Computed values

PBE run on NbMo2CN2 (I4mm, No. 107) finished: average volume per atom = 10.9 Å³/atom
WC run on SrK2C2O6 (R-3m, No. 166) (remark: doubtful: it includes the strain energy of another functional's geometry) finished: formation energy = -2.07 eV/atom
r2SCAN run on Hg3Sb2OF6 (C2, No. 5) finished: magnetic moment = 0.00 μB per atom
r2SCAN run on Hg6Ge3Se11 (P1, No. 1) finished: mass density = 6.63 g/cm³, decomposition energy (negative if stable) = 43 meV atom⁻¹, cohesive energy (E_coh) = 2.35 eV/atom
GW (G0W0@PBE) run on GeSi2O6 (C2, No. 5) finished: calculated min. direct gap = 7.891 eV
DD-r2SCANH with spin-orbit coupling run on CaSr2F6 (I4/mmm, No. 139) finished: DD-r2SCANH minimum direct gap minus fundamental gap = 0.11 eV
PET-OMat-S (machine-learned potential) run on TaTiCN (P3m1, No. 156) finished: elastic tensor component C44 = 59.39 GPa, VRH Poisson's ratio = 0.320, polycrystalline longitudinal sound velocity = 6.381 km s⁻¹, S-wave velocity of the polycrystalline material = 3.286 km s⁻¹, Debye temperature from elastic constants = 500.2 K
r2SCAN+rVV10 run on Cu2Sb-type ZnMnSb (P4/nmm, No. 129) finished: mass density = 7.36 g/cm³, decomposition energy (negative if stable) = 38 meV atom⁻¹, cohesive energy (E_coh) = 2.77 eV/atom, density of states at the Fermi level = 0.44 per eV per atom [expt.: density = 7.11 g/cm³ (ZrSiSe type, refined occupancies Mn 0.889, Zn 0.942, X-ray diffraction)]
HSE06 run on NbBiO4 (P2/c, No. 13) finished: average volume per atom = 13.2 Å³/atom [expt.: NbBiO4 (P-1): volume = 13.55 Å³/atom (diffraction)]
PBE run on ScSmF6 (Imma, No. 74) finished: mass density = 2.63 g/cm³, decomposition energy (negative if stable) = 57 meV atom⁻¹
r2SCAN+rVV10 run on ordered Mg0.8Hg0.2Cl2 (R-3m, No. 166) finished: magnetic moment = 0.00 μB per atom
r2SCAN+rVV10 run on BiSe2 (C2/m, No. 12) finished: calculated minimum vertical gap between the valence and conduction bands = 0.51 eV
PET-OMAD-S (machine-learned potential) run on Cu3SbTe4 (P-43m, No. 215) finished: lowest zone-center optical phonon frequency (negative if imaginary) = 47.39 cm-1
r2SCAN run on Pd2K3F12 (P-4m2, No. 115) finished: magnetic moment = 0.06 μB per atom
r2SCAN run on ZrTi3H4 (Pmmm) finished: mass density = 4.64 g/cm³, cohesive energy (E_coh) = 4.05 eV/atom, density of states at the Fermi level = 0.483 per eV per atom
HSE06 run on SnYLi (P63mc, No. 186) finished: average volume per atom = 23.1 Å³/atom
PBE run on U2Li3N5 (Cmmm, No. 65) finished: formation energy = -1.11 eV/atom
HSE06 defect energies with mass action run on WS2:Nb (N_Nb = 10^20.27 cm⁻³, T_growth = 1100 °C, anion share = 0.8) finished: log₁₀ of the free-hole density nh in cm⁻³ = 19.54, dopant supersaturation = -0.374 eV
r2SCAN run on La4As3Te (Pm-3m) finished: magnetic moment = 0.00 μB per atom
PBEsol run on Sc4SN3 (Pm-3m) finished: compression modulus = 175 GPa
r2SCAN+U+rVV10 run on AlMnBr5 (C2/c, No. 15) finished: average volume per atom = 31.1 Å³/atom
MEAM (force field) run on B2 YMg (Pm-3m, No. 221), +1.6% strain applied along the [110] axis finished: strain-induced change in total energy = 1.256 meV atom⁻¹, tension-positive uniaxial stress = 0.946 GPa
r2SCAN run on RuNiBaP2 (I-4m2, No. 119) finished: mass density = 6.25 g/cm³, decomposition energy (negative if stable) = 37 meV atom⁻¹, cohesive energy (E_coh) = 4.90 eV/atom, density of states at the Fermi level = 0.61 per eV per atom
HSE06 run on MoO3 (I4mm, No. 107) finished: calculated electronic band gap = 0.95 eV [expt.: MoO3 (Pnma): band gap = 2.8 eV (powder, diffuse reflectance)]
PBEsol run on ordered AlP0.5As0.5 (P3m1, No. 156), +2.4% (11-20) biaxial strain, out-of-plane dimension fixed finished: me* = 0.32 mₑ
PBEsol run on HfRh2In (Fm-3m) finished: N(E) within ~0.2 eV of EF = 0.838 states/eV per atom, mean Fermi velocity ⟨vF⟩ = 3.405 10⁵ m/s, elastic tensor component C11 = 173.1 GPa, elastic tensor component C12 = 205.6 GPa, elastic tensor component C44 = 91.99 GPa
PBEsol run on Ti2CGe MAX phase (P63/mmc, No. 194) finished: formation energy = -0.91 eV/atom
PBEsol run on AlB3N4 (P-43m, No. 215) finished: mass density = 3.439 g/cm³, average nearest-neighbor distance = 1.637 Å, lattice parameter a = 3.820 Å, average nearest-neighbor distance at the 4-coordinate Al site = 1.779 Å
LDA run on NbAlO4 (C2/c, No. 15) finished: lowest zone-center optical phonon frequency (negative if imaginary) = 171.9 cm-1
r2SCAN run on FeCeB4 (Cmmm, No. 65) finished: magnetic moment = 0.00 μB per atom
PBEsol+D3(BJ) run on ordered GeS1.5Se0.5, two-dimensional structure (remark: doubtful) finished: electron affinity (EA) = 5.93 eV
r2SCAN, of the electrons alone, at long wavelengths run on SrI2 (Fm-3m, No. 225) finished: Δn = 0.000, refraction index = 1.912 [expt.: SrI2 (Pbca): refractive index = 2.05 (at 435 nm, Eu-doped)]